{"formula": "defect chalcopyrite ZnGa2Se4", "sg": "I-4", "measured": "band gap 2.2 eV (defect chalcopyrite, 298 K, approximate)", "xc": "PBE+D4", "calculated band gap [eV]": 1.52}
{"formula": "wurtzite CuCl", "sg": "P63mc", "measured": "CuCl (F-43m): band gap 3.4 eV", "xc": "r²SCAN0", "calculated band gap [eV]": 3.45}
{"formula": "orthorhombic Sc-Mn-Ni compound ScMnNi", "sg": "Imma, #74", "xc": "r2SCAN", "density [g/cm³]": 5.85, "energy above competing phases [meV/atom]": -19, "cohesive energy [eV/atom]": 4.32, "states at Fermi level [per eV per atom]": 0.57}
{"formula": "tetragonal hafnium tin sulfide HfSnS₄", "sg": "I4̄, #82", "xc": "PET-OMAD-S (machine-learned potential)", "remark": "without LO-TO splitting", "highest zone-center phonon frequency [cm-1]": 375}
{"formula": "trigonal potassium niobium tungsten oxide K₂Nb₂WO₉", "sg": "P3m1, #156", "case": "gap: HSE06", "xc": "the Bethe-Salpeter equation (on r²SCAN's bands)", "binding energy of the lowest singlet exciton by the Bethe-Salpeter equation [eV]": 0.515, "height of the first bright exciton above the lowest singlet [meV]": 36, "separation of the lowest singlet from the first that isn't dark [meV]": 36, "total oscillator strength of the first bright exciton [per nm³]": 0.29, "best-polarised oscillator strength of the first bright exciton [per nm³]": 0.4, "height of the lowest singlet exciton above the lowest triplet [meV]": 224.4}
{"formula": "orthorhombic CsBTeS", "sg": "Immm, #71", "xc": "r²SCAN+rVV10", "calculated least direct gap [eV]": 2.06}
{"formula": "WSe2 with 20% WS2, doped with 10^20.61 cm⁻³ Ta, grown at 900 °C with anion share 0.8", "xc": "VASP (PBEsol with hybrid band edges)", "remark": "an upper limit", "log10 of the compensating charge per cm³": 12}
{"formula": "cubic lithium copper phosphide Li₂CuP", "sg": "F4̄3m, #216", "measured": "Li2CuP (P-3m1): volume 13.68 Å³/atom (diffraction)", "xc": "r²SCAN+rVV10", "volume [Å³/atom]": 11.7}